VRuAs [P-62m] / PBEsol / magnetic moment: 0.0 μB per atom
trigonal MoInCaF₆ [P-31c] / r2SCAN+U / F 2p electron count per atom (filled states): 5.7 / centre of gravity of the occupied F 2p states with respect to the top of the valence band: -4.62 eV
TiIrGe [Pnma, orthorhombic] / r2SCAN / a: 6.294 angstrom / lattice parameter b: 3.944 angstrom / unit cell dimension c: 7.363 angstrom / density ρ: 11.37 g/cc / mean nearest-neighbor separation: 2.525 angstrom / mean nearest-neighbour (NN) distance of iridium for a coordination number of 12: 2.774 angstrom; vs experimental value: a = 6.267, b = 3.944, c = 7.362 Å (polycrystal, 295 K, powder XRD, on the paper's own axes)
NbV2Ru3 [Pmma] / r2SCAN / average net Bader charge per Nb atom: 1.24 e / average net Bader charge per V atom: 1.05 e / average net Bader charge per Ru atom: -1.11 e